With r2SCAN with HSE06 band edges, we obtain for strontium at the cesium position in CsLiCN2 in P2/c, #13 (under the most favorable growth conditions for the defect) a defect formation energy E^f for a mid-gap Fermi level of 0.70 eV.
With HSE, we obtain for rock salt InP (+1% biaxial strain parallel to (110)) a lowest ω_opt(Γ) (< 0 if imaginary) of 124.5 cm^-1.
Calculations on CrO2 in Pnma, #62 with r²SCAN yield a bulk modulus B_0 of 135 GPa. In the lab, CrO2 (P42/mnm) shows a bulk modulus of 235 GPa (powder, high-pressure X-ray diffraction).
With r²SCAN, we obtain for the 119Sn Mössbauer spectrum of Sc3Ni4Sn2Si2 in Immm a Sn isomer shift relative to CaSnO3 or SnO2 of 1.82 mm/s, a QS(Sn) of -0.88 mm/s, a main component V_zz of the EFG tensor at Sn of 10.5 ×10²¹ V/m² and a Sn-site field-gradient asymmetry parameter of 0.14.
With r²SCAN, we obtain for TiNi12Sn3 in P4/mmm, #123 a Ti 3d orbital occupancy per atom of 2.9, a centre of gravity of the occupied Ti 3d states with respect to the Fermi energy of -2.63 eV, a Ni 3d orbital occupancy per atom of 8.9, a centre of gravity of the occupied Ni 3d states with respect to the Fermi energy of -1.83 eV, a Sn 5s orbital occupancy per atom of 1.5 and a centre of gravity of the occupied Sn 5s states with respect to the Fermi energy of -8.57 eV.
Calculations on HgCdO2 in R-3m with HSE yield a mean atomic volume of 16.6 Å³/atom. Experimentally, HgCdO2 (C2/m) has a volume of 15.04 Å³/atom (diffraction).
With r²SCAN, we obtain for CaMgNiH4 in P213, #198 a B/G of 1.56, a v_l of 5.80 km s⁻¹, a v_t of 3.41 km s⁻¹, a Debye velocity of 3.77 km s⁻¹, a Debye temperature of 510 K and a minimum phonon thermal conductivity of 1.4 W/(m K).
Calculations on BaLa2Te3 in P-3m1 with r2SCAN+rVV10 yield a calculated electronic band gap E_g with SOC included of 0.00 eV.
With GGA-PBEsol, we obtain for MgBeSe2 in P3m1, #156 a mean atomic volume of 21.3 Å³/atom.
With r²SCAN, we obtain for Ti5Sn2C3 in R-3m a CIE L* of 74, a color coordinate a* of -1, a b* of 0.00 and a chroma in the CIE L*a*b* colour space of 1.
Calculations on ScGeNbO6 in P42nm, #102 with r²SCAN yield a strongest IR peak position of 230 cm^-1, an infrared intensity I_IR of the strongest IR-active phonon of 2580 km/mol, a combined IR intensity of all vibrational modes of 12864 km/mol and a maximum polar LO phonon wavenumber of 804 cm^-1.
With r²SCAN, we obtain for CaPdAuGa2 in P4/nmm an average Bader volume per Ca atom of 14.0 Å^3, an average Bader volume per Pd atom of 21.6 Å^3, an average Bader volume per Au atom of 27.9 Å^3 and an average Bader volume per Ga atom of 16.5 Å^3.